## P-3m1 CaI2(0001) on P63/mmc MoTe2(0001)
r²SCAN+rVV10 results
separation work: 0.188 J/m^2
closest atomic contact across the interface: 3.93 angstrom
potential step due to the interface dipole: -0.122 eV

## GaTaO4 (space group Cmmm), holes
r²SCAN + SOC results
S at carrier concentration 1e+18 cm⁻³ and T = 300 K: 568 μV K⁻¹
S at carrier concentration 1e+19 cm⁻³ and T = 300 K: 371 μV K⁻¹
S at carrier concentration 1e+20 cm⁻³ and T = 300 K: 184 μV K⁻¹
S at carrier concentration 1e+21 cm⁻³ and T = 300 K: 57 μV K⁻¹

## HgRuCl6 (space group C2/m)
r²SCAN+rVV10 results
AFM–PM transition temperature TN: 17 K
molecular-field ordering temperature: 38 K
TCW: -35 K

## Y2ZnGa3 (11-20) (space group P3m1), film 8.7 angstroms in thickness
r²SCAN results
electronic DOS in a window of about ±0.2 eV centered on the Fermi energy: 0.417 states/eV per atom

## WPt8Zn2 (space group C2/m)
r²SCAN results
formation energy from the elements: -0.34 eV per atom

## wurtzite InP (space group P63mc), -1.6% biaxial strain in the (11-20) plane
r²SCAN results
a: 4.131 angstrom
cell parameter along the c axis: 6.734 angstrom
theoretical density: 4.797 g/cm3
avg. NN distance rNN: 2.534 angstrom
smallest first-neighbour distance of phosphorus: 2.534 angstrom
maximum first-shell bond length around phosphorus: 2.545 angstrom
observed: InP (P63mc): a = 4.142, c = 6.801 Å (nanostructure, X-ray diffraction); unstrained InP (zincblende, F-43m): density 4810 kg/m³ (298 K)

## BaRhHf7O16 (space group P1)
r²SCAN0 results
calculated bandgap: 4.27 eV

## AgBiCdF6 (space group P-6)
r²SCAN results
electron DOS effective mass: 2.4 m_0
effective DOS Nc (T = 300 K): 9.4e+19 per cm³
splitting between the lowest and second-lowest conduction bands: 1.13 eV
mh: 16 m_0
mh* (DOS): 22 m_0
valence band effective density of states Nv at 300 K: 2.6e+21 per cm³

## Gd6NiCl10 (space group P-1)
r²SCAN+rVV10 results
energy above the hull (EAH): 5 meV atom⁻¹
energy of cohesion: 4.75 eV per atom
theoretical density: 4.84 g/cm3

## NpNi2Sn2 (space group I4/mmm)
PET-OMat-S (machine-learned potential) results
formation energy from the elements: -0.09 eV per atom

## KLiYF5 (space group P21/c), Ba_K defect
r²SCAN with HSE06 band edges results
ε(+/0) − Ev: 8.70 eV
Ec − ε(+/0): 0.86 eV
ε(0/-) − Ev: 9.25 eV
Ec − ε(0/-): 0.31 eV

## KTlI2 (space group R-3m), Cd_Tl defect, on 1 of 7 sublattice sites
rVV10 results
remark: doubtful: it includes the strain energy of another functional's geometry
substitution energy: 1.30 eV

## Li3LuS3 (space group R-3)
r²SCAN + SOC results
SOC-induced split-off energy of the valence band: 0.10 eV
magnitude of the valence-band spin splitting: 0.00 meV
valence-band spin-splitting coefficient α: 0.00 eV Å
conduction-band spin splitting: 0.00 meV
spin-splitting coefficient α for conduction electrons: 0.00 eV Å

## Ag2CdGeS4 (space group Pmn21), Ag migration by the interstitial mechanism, charge: 1, path: the easiest
HSE06 on a learned potential's paths results
migration energy barrier: 0.22 eV

## SrY2Ag3 (space group P4/mmm)
r²SCAN results
rigidity modulus: 22.0 GPa
Young's modulus: 58.2 GPa
Poisson's coefficient ν: 0.32
theoretical density: 6.39 g/cm3
bulk modulus of elasticity: 54.3 GPa
universal elastic anisotropy index: 0.21

## Mn3F10 (space group P-1)
r²SCAN+U shifted to the HSE06 gap results
calculated absorption edge offset above Eg: 0.28 eV
direct absorption onset at α = 10 μm⁻¹: 2.46 eV
absorption coefficient at 589 nm from direct transitions: 3.7 per μm
ideal solar cell efficiency for a 0.5 μm thick absorber with direct absorption only: 22.2 %

## barium stannate/Pb0.5Sr0.5SnO3, (001) orientation, at the in-plane lattice constant of PrScO3
a dielectric-dependent hybrid + SOC results
barrier height for holes going from the first layer to the second layer: -1.092 eV
calculated band gap Eg of the first layer: 3.555 eV
calculated band gap Eg of the second layer: 3.325 eV

## Sc2MgHfN (space group P4/mmm)
r²SCAN results
spectral position of the reflectivity minimum: 570 nm
reflectance at the dip minimum: 45 %

## tetragonal Sr2Nb5O9 (001)/rhombohedral lithium cobalt oxide (10-14) stack
r²SCAN+rVV10 results
remark: this method failed a lab check: work of separation
separation work: 1.90 J/m^2

## Hf4RhAu (space group P4/mmm)
r²SCAN results
worst-axis resistivity scaling figure of merit ρ0 × λ: 35.0 ×10⁻¹⁶ Ω m²

## Sc5Ge3S (space group P63/mcm)
r²SCAN results
ε1 at 633 nm: 9.2
Im(ε) at 633 nm: 19

## ScNi2Si2 (space group I4/mmm), temperature: 1600
PET-MAD, by classical dynamics results
mean CLTE, 300 K to 1600 K (MD, universal potential): 14.2 ×10⁻⁶ K⁻¹

## MgYCu3Ag (space group R3m)
r²SCAN results
wavenumber of the lowest-lying optical phonon at the Brillouin zone centre (negative if imaginary): 94.32 cm⁻¹

## HoErGeBr2 (space group P3m1)
r²SCAN+rVV10 results
in-plane electron effective mass m*ab: 0.22 m_0
electron effective mass along the c axis: 1.1 m_0

## Ag2Sc2GeO6 (space group C2/m)
r²SCAN results
Ag phonon band center: 107 cm⁻¹
Sc phonon band center: 276 cm⁻¹
Ge phonon band center: 264 cm⁻¹
O phonon band center: 456 cm⁻¹

## CrSn2 (space group P6222), (0001) biaxial strain, ε = -1.5%
PBEsol+DMFT results
calculated bandgap: 0.00 eV

## Sr3Ca12Al (space group P4/mmm)
r²SCAN results
shortest Ca–Al distance: 3.50 angstrom
shortest Ca–Ca bond length: 3.50 angstrom
shortest Sr–Ca distance: 3.96 angstrom

## HgTe0.762S0.238 (space group P3221), random-alloy phase
r²SCAN+rVV10 results
average nearest-neighbor distance d(Hg–S): 2.43 angstrom
average nearest-neighbor distance d(Hg–Te): 2.71 angstrom

## SrZnCr2O8 (space group R-3)
r²SCAN results
vibrational free energy at 50 K: 72 meV atom⁻¹
vibrational free energy at 100 K: 70 meV atom⁻¹
vibrational free energy at 200 K: 59 meV atom⁻¹
vibrational free energy at 298 K: 40 meV atom⁻¹
vibrational free energy at 600 K: -53 meV atom⁻¹
vibrational free energy at 1000 K: -230 meV atom⁻¹

## SrBi2Cu2O4Te2 (space group I4/mmm)
r²SCAN+rVV10 results
N_5p(EF) of Te in states/(eV·Te atom): 0.57

## YZr2Zn (space group Immm)
r²SCAN results
optical reflectivity R at 450 nm: 57 %
optical reflectivity R at 550 nm: 54 %
optical reflectivity R at 633 nm: 56 %
optical reflectivity R at 650 nm: 56 %

## B-type Y2O3
PET-MAD-S 1.6+D3(BJ) (machine-learned potential) results
mean atomic volume: 13.6 A^3/atom
observed: Y2O3 (Ia-3): volume 14.87 Å³/atom (diffraction)